Experimentally, Sr2SiO4 (P21/c) has a heat capacity of 134.3 J/(mol K) (298.15 K, evaluated compilation).
Q: What does r2SCAN, quasi-harmonic to first order, at constant pressure, with the electrons' part, if any give for beta-strontium orthosilicate (Sr2SiO4)?
A: The heat capacity at constant pressure at 300 K by r2SCAN is 133.0 J/(mol K).

Q: What does DFT-r2SCAN give for La3Ge6N11 (P4bm)?
A: The vibrational entropy (50 K) is 28 J/(mol K), the vibrational entropy (100 K) is 104 J/(mol K), the vibrational entropy (200 K) is 258 J/(mol K), the vibrational entropy (298 K) is 388 J/(mol K), the vibrational entropy (600 K) is 676 J/(mol K) and the vibrational entropy (1000 K) is 916 J/(mol K).

Task: estimate the DFT-r2SCAN result for MgZr3O (Cmcm).
Answer: energy above hull 85 meV/atom, cohesive energy 5.46 eV/atom, states at Fermi level 0.56 per eV per atom, unenhanced Sommerfeld coefficient 6.55 mJ/(mol K²) and density 5.63 g/cm³

Q: What does DFT-PBEsol give for SiGe (Pnnm)?
A: The lowest optical phonon at the zone centre (negative if imaginary) is 67.94 cm⁻¹, the mean linear thermal expansion coefficient at 300 K is 3.949 10⁻⁶/K, the mean Grüneisen parameter at 300 K is 0.571, the heat capacity at constant pressure at 300 K is 43.18 J/(mol K) and the entropy at 298.15 K is 51.58 J/(mol K).

Task: estimate the DFT-r2SCAN result for MgPd5Sb (P4/mmm).
Answer: energy above hull 0.0 meV/atom, cohesive energy 4.04 eV/atom, states at Fermi level 0.25 per eV per atom, unenhanced Sommerfeld coefficient 4.06 mJ/(mol K²), density 9.55 g/cm³ and formation energy with spin-orbit coupling -0.502 eV/atom

Task: estimate the DFT-r2SCAN result for Th3Ge2 (P4/mbm).
Answer: vibrational entropy (50 K) 33.5 J/(mol K), vibrational entropy (100 K) 90.5 J/(mol K), vibrational entropy (200 K) 167.0 J/(mol K), vibrational entropy (298 K) 214.5 J/(mol K), vibrational entropy (600 K) 300.5 J/(mol K) and vibrational entropy (1000 K) 364.0 J/(mol K)

Q: What does DFT-r2SCAN give for Sr5Pd6P6 (Pmma)?
A: The energy above hull is 0.0 meV/atom, the cohesive energy is 4.24 eV/atom, the states at Fermi level is 0.34 per eV per atom, the unenhanced Sommerfeld coefficient is 13.6 mJ/(mol K²) and the density is 5.99 g/cm³.

Task: estimate the DFT-r2SCAN result for LaPd8Ga4 (I4/mmm).
Answer: energy above hull 58 meV/atom, cohesive energy 4.39 eV/atom, states at Fermi level 0.44 per eV per atom, unenhanced Sommerfeld coefficient 13.5 mJ/(mol K²) and density 10.05 g/cm³

Q: What does DFT-r2SCAN give for Ca3PtO6 (R-3)?
A: The energy above hull is 63 meV/atom, the cohesive energy is 5.05 eV/atom, the states at Fermi level is 0.56 per eV per atom, the unenhanced Sommerfeld coefficient is 13.2 mJ/(mol K²), the density is 4.93 g/cm³ and the formation energy with spin-orbit coupling is -2.174 eV/atom.

Q: What does DFT-r2SCAN give for Sr8In2Al (Immm)?
A: The energy above hull is 78 meV/atom, the cohesive energy is 2.29 eV/atom, the states at Fermi level is 0.53 per eV per atom, the unenhanced Sommerfeld coefficient is 13.6 mJ/(mol K²) and the density is 3.63 g/cm³.

Q: What does DFT-r2SCAN give for Na2AlSi3O8(OH) (P-1)?
A: The vibrational entropy (50 K) is 16 J/(mol K), the vibrational entropy (100 K) is 64 J/(mol K), the vibrational entropy (200 K) is 166 J/(mol K), the vibrational entropy (298 K) is 254 J/(mol K), the vibrational entropy (600 K) is 461 J/(mol K) and the vibrational entropy (1000 K) is 642 J/(mol K).

Task: estimate the PBEsol+DMFT result for Zr3NbAl2C2 (P-3m1).
Answer: electronic heat capacity coefficient γ 4.600 mJ/(mol K²)

Q: What does r2SCAN+rVV10 give for amorphous Ge20S42Te38 (remark: a learned potential made the glass; the alloy has partly unmixed)?
A: The vibrational entropy at 300 K is 4.67 k_B per atom and the zero-point energy is 32.5 meV/atom.

Q: What does DFT-r2SCAN give for La2Cu5Au5 (Pmmm)?
A: The energy above hull is 78 meV/atom, the cohesive energy is 4.10 eV/atom, the states at Fermi level is 0.48 per eV per atom, the unenhanced Sommerfeld coefficient is 13.6 mJ/(mol K²), the density is 11.88 g/cm³ and the formation energy with spin-orbit coupling is -0.418 eV/atom.

Task: estimate the DFT-r2SCAN result for Pd5Se4 (P21/c).
Answer: energy above hull 31 meV/atom, cohesive energy 3.73 eV/atom, states at Fermi level 0.39 per eV per atom, unenhanced Sommerfeld coefficient 8.19 mJ/(mol K²) and density 8.32 g/cm³

Task: estimate the PBEsol+DMFT result for TaMoCo4Al2 (P4/mmm).
Answer: electronic heat capacity coefficient γ 62.592 mJ/(mol K²)